First-principles data

We ran PBE on MnLiF$_3$ in Pnna, No. 52 and found that its density is 3.31 g/cm³ and its cohesive energy is 4.35 eV/atom.
When K2Pd(CN)4 in C2/m is calculated with HSE06, the volume is 21 Å³ per atom. In the lab, K2Pd(CN)4 (P21/c) shows a volume of 20.44 Å³/atom (diffraction).
We ran r2SCAN+rVV10 on Ca3Ti2ON4 in Immm and found that its formation energy is -2.0 eV per atom.
We ran HSE06 on BiCa$_3$Br$_3$ in Pm$\bar{3}$m, No. 221 and found that its theoretical least direct gap is 2.40 eV.